Cr2MoVN4 in P3m1, +0.8% biaxial strain in the (0001) plane / MACE-MPA-0 (machine-learned potential) (remark: without LO-TO splitting) / maximum zone-center phonon frequency (no LO-TO splitting): 539 1/cm
ordered CdS₀.₆Te₀.₄ in I4̄m2, #119 / HSE (remark: without LO-TO splitting) / maximum zone-center phonon frequency (no LO-TO splitting): 266 1/cm
CoSb3 in Im-3 / LAK (remark: without LO-TO splitting) / maximum zone-center phonon frequency (no LO-TO splitting): 254 1/cm; vs expt.: highest zone-centre phonon = 275 cm⁻¹ (infrared reflectivity)
AlSb in P4₂/mnm, #136, using the GaSb cell parameters / MACE-MPA-0+D3(BJ) (machine-learned potential) (remark: without LO-TO splitting) / maximum zone-center phonon frequency (no LO-TO splitting): 309 1/cm; vs expt.: unstrained AlSb (F-43m): highest zone-centre phonon = 319 cm⁻¹ (infrared reststrahlen reflectivity)
ZnLaSn in I4/mmm, #139 / SevenNet-0 (machine-learned potential) (remark: without LO-TO splitting) / maximum zone-center phonon frequency (no LO-TO splitting): 127 1/cm
CsHO in Cmc21, +1.5% biaxial strain in the (001) plane / HSE (remark: without LO-TO splitting) / maximum zone-center phonon frequency (no LO-TO splitting): 3762 1/cm
beta-W, (001) biaxial strain, ε = -1.5% / PET-OMat-S (machine-learned potential) (remark: without LO-TO splitting) / maximum zone-center phonon frequency (no LO-TO splitting): 254 1/cm
Fe3In in P63/mmc / SevenNet-0 (machine-learned potential) (remark: without LO-TO splitting) / maximum zone-center phonon frequency (no LO-TO splitting): 217 1/cm
K₂HfF₄BrCl in Cm, #8, under 1.5 GPa pressure / GGA-PBEsol (remark: without LO-TO splitting) / maximum zone-center phonon frequency (no LO-TO splitting): 574 1/cm
Sr₂GdRuO₆ in I4/m, #87 / r²SCAN (remark: has imaginary modes; without LO-TO splitting) / maximum zone-center phonon frequency (no LO-TO splitting): 766 1/cm
Lu2CN2O2 in P63/mmc, on the lattice of Y2CN2O2 / r²SCAN (remark: without LO-TO splitting) / maximum zone-center phonon frequency (no LO-TO splitting): 2189 1/cm
KIF₂ in P6₃/mmc, #194, (101̄0) biaxial strain, ε = +1.5% / PET-MAD-S 1.6 (machine-learned potential) (remark: without LO-TO splitting) / maximum zone-center phonon frequency (no LO-TO splitting): 476 1/cm
delafossite CuCoO₂ in R3̄m, #166 / GGA-PBEsol (remark: without LO-TO splitting) / maximum zone-center phonon frequency (no LO-TO splitting): 689 1/cm
BeMgZn2Te4 in P-42m / PET-OMat-S (machine-learned potential) (remark: without LO-TO splitting) / maximum zone-center phonon frequency (no LO-TO splitting): 402 1/cm
V2Al3 in C2/m / r²SCAN (remark: without LO-TO splitting) / maximum zone-center phonon frequency (no LO-TO splitting): 378 1/cm
Ni₃Sn in Pm3̄m, #221, using the Ni₃Ga cell parameters / GGA-PBEsol (remark: without LO-TO splitting) / maximum zone-center phonon frequency (no LO-TO splitting): 341 1/cm
AlGeO3 in P-31m / optPBE-vdW (remark: without LO-TO splitting) / maximum zone-center phonon frequency (no LO-TO splitting): 768 1/cm
NbWS₃Se in P3m1, #156 / rVV10 (remark: without LO-TO splitting) / maximum zone-center phonon frequency (no LO-TO splitting): 394 1/cm
VFeCoSn in F4̄3m, #216 / r²SCAN (remark: doubtful; without LO-TO splitting) / maximum zone-center phonon frequency (no LO-TO splitting): 234 1/cm
Ga₄AlInN₆ in Cmmm, #65, +1.6% strain along the [001] axis, no transverse cell relaxation / GFN1-xTB (tight binding) (remark: without LO-TO splitting) / maximum zone-center phonon frequency (no LO-TO splitting): 443 1/cm
WSi in P4/nmm, #129 / PET-OMAD-S (machine-learned potential) (remark: without LO-TO splitting) / maximum zone-center phonon frequency (no LO-TO splitting): 373 1/cm
PdNi₂AgSn₂ in Cmmm, #65, (100) biaxial strain, ε = +2.4% / GGA-PBEsol (remark: without LO-TO splitting) / maximum zone-center phonon frequency (no LO-TO splitting): 235 1/cm
Tl₂HSBr in P4mm, #99, using the Tl₂HSI cell parameters / r²SCAN (remark: without LO-TO splitting) / maximum zone-center phonon frequency (no LO-TO splitting): 2653 1/cm
YAgSSe in Cmm2, +2.25% uniaxial strain along [010] / r²SCAN+D3(BJ)-ATM (remark: without LO-TO splitting) / maximum zone-center phonon frequency (no LO-TO splitting): 309 1/cm